Simulation summary

r²SCAN0 predicts that cubic Eu<sub>3</sub>S<sub>4</sub> (I-43d) has an E<sub>f</sub> of -2.08 eV/atom.
MACE-MPA-0 (machine-learned potential) predicts that triclinic RbAlBr<sub>6</sub> (P1) has an E<sub>f</sub> of -1.25 eV/atom.
r²SCAN+U predicts that orthorhombic MnVO<sub>3</sub> (Pnma) has an E<sub>f</sub> of -2.33 eV/atom.
As measured, CoSi (P213) has a formation enthalpy of -100 kJ/mol (298 K). r²SCAN predicts that B20 CoSi (P2<sub>1</sub>3) has an E<sub>f</sub> of -0.47 eV/atom.
In experiments on CeAl2 (Fd-3m), the formation enthalpy is -150 kJ/mol (powder, 300 K, direct isoperibol calorimetry). PBE predicts that MgCu2-type CeAl<sub>2</sub> has an E<sub>f</sub> of -0.46 eV/atom.
r²SCAN predicts that hexagonal La<sub>3</sub>Rh<sub>2</sub>In<sub>3</sub> (P-62m) has an E<sub>f</sub> of -0.72 eV/atom.
r²SCAN+rVV10 predicts that orthorhombic Ba<sub>2</sub>ScSnTe<sub>5</sub> (Cmc2<sub>1</sub>) has an E<sub>f</sub> of -1.37 eV/atom.
r²SCAN+rVV10 gives TiHfGe (P4/nmm) an E<sub>f</sub> of -0.45 eV/atom.
Experimentally, Sr2SiO4 (orthorhombic, Pnma) has a formation enthalpy of -2305 kJ/mol (298 K). PBEsol predicts that orthorhombic Sr<sub>2</sub>SiO<sub>4</sub> (Fddd) has an E<sub>f</sub> of -3.07 eV/atom.
r²SCAN+rVV10 gives cubic FePdAl<sub>2</sub> (Fm-3m) an E<sub>f</sub> of -0.53 eV/atom.
PBEsol gives BaPdHgIn (R3m) an E<sub>f</sub> of -0.47 eV/atom.
r²SCAN gives tetragonal Ag<sub>2</sub>GaAlS<sub>4</sub> (I-4) an E<sub>f</sub> of -0.77 eV/atom.
HSE06 gives tetragonal Ti<sub>2</sub>PtRe (P4/mmm) (remark: doubtful: it includes the strain energy of another functional's geometry) an E<sub>f</sub> of -0.84 eV/atom.
PBEsol gives tetragonal CaLa<sub>2</sub>O<sub>2</sub> (I4/mmm) an E<sub>f</sub> of -2.25 eV/atom.
r²SCAN+rVV10 gives KVOBr4 (C2) an E<sub>f</sub> of -1.50 eV/atom.
r²SCAN gives Hf4Ru7Si6 (Im-3m) an E<sub>f</sub> of -0.81 eV/atom.